DFT results

[PBEsol+DMFT at 600 K with a fixed double counting, paramagnetic] Co4Pd (I4/m, No. 87), double counting: fixed, bands: pbesol, kelvin: 600: energy gap from paramagnetic DMFT = 0.0 eV, DMFT mass enhancement = 2.54, DMFT-calculated electronic heat capacity coefficient per f.u. = 85.4 mJ/(mol K²), maximum persistent local moment μ_loc (one Cartesian component, paramagnetic DMFT) = 0.99 μB, highest DMFT-calculated instantaneous local moment along the quantization axis = 1.69 μB
[r2SCAN+DMFT at 600 K with a fixed double counting, paramagnetic] Fe3Co4In (P4/mmm): energy gap from paramagnetic DMFT = 0.0 eV, highest DMFT-calculated instantaneous local moment along the quantization axis = 2.76 μB, maximum persistent local moment μ_loc (one Cartesian component, paramagnetic DMFT) = 2.55 μB
[r2SCAN+DMFT at 600 K with J = 0.9 eV and a fixed double counting, paramagnetic] TiNbMn4 (P63mc, No. 186), j: 0.9, double counting: fixed, bands: r2scan, kelvin: 600: energy gap from paramagnetic DMFT = 0.0 eV, maximum persistent local moment μ_loc (one Cartesian component, paramagnetic DMFT) = 1.34 μB, highest DMFT-calculated instantaneous local moment along the quantization axis = 2.51 μB
[PBEsol+DMFT at 600 K with a fixed double counting, paramagnetic] TiCrGe (P-62m, No. 189), double counting: fixed, bands: pbesol, kelvin: 600: energy gap from paramagnetic DMFT = 0.0 eV, DMFT mass enhancement = 1.96, DMFT-calculated electronic heat capacity coefficient per f.u. = 26.2 mJ/(mol K²), maximum persistent local moment μ_loc (one Cartesian component, paramagnetic DMFT) = 1.12 μB, highest DMFT-calculated instantaneous local moment along the quantization axis = 2.27 μB
[r2SCAN+DMFT at 600 K with a fixed double counting, paramagnetic] Mg2VRh5B2 (P4/mbm, No. 127), double counting: fixed, bands: r2scan, kelvin: 600: energy gap from paramagnetic DMFT = 0.0 eV, DMFT mass enhancement = 1.32, DMFT-calculated electronic heat capacity coefficient per f.u. = 14.0 mJ/(mol K²), maximum persistent local moment μ_loc (one Cartesian component, paramagnetic DMFT) = 0.43 μB, highest DMFT-calculated instantaneous local moment along the quantization axis = 1.80 μB
[PBEsol+DMFT at 600 K with a fixed double counting, paramagnetic] MnP-type FeAs (Pnma, No. 62): energy gap from paramagnetic DMFT = 0.0 eV, DMFT mass enhancement = 2.00, DMFT-calculated electronic heat capacity coefficient per f.u. = 16.7 mJ/(mol K²), highest DMFT-calculated instantaneous local moment along the quantization axis = 1.85 μB, long-time local moment from DMFT = 0.71 μB; vs observed: band gap = 0 eV (metallic, no gap)
[r2SCAN+DMFT at 600 K with a fixed double counting, paramagnetic] VCrRu2 (Fm-3m, No. 225), double counting: fixed, bands: r2scan, kelvin: 600: energy gap from paramagnetic DMFT = 0.0 eV, long-time local moment from DMFT = 2.23 μB, DMFT instantaneous local magnetic moment = 2.86 μB
[PBEsol+DMFT at 600 K with a fixed double counting, paramagnetic] Nb5Si3 (P63/mcm): energy gap from paramagnetic DMFT = 0.0 eV, DMFT mass enhancement = 1.12, DMFT-calculated electronic heat capacity coefficient per f.u. = 11.1 mJ/(mol K²), highest DMFT-calculated instantaneous local moment along the quantization axis = 1.74 μB, maximum persistent local moment μ_loc (one Cartesian component, paramagnetic DMFT) = 0.12 μB; vs observed: Nb5Si3 (I4/mcm): band gap = 0 eV (metallic, no gap)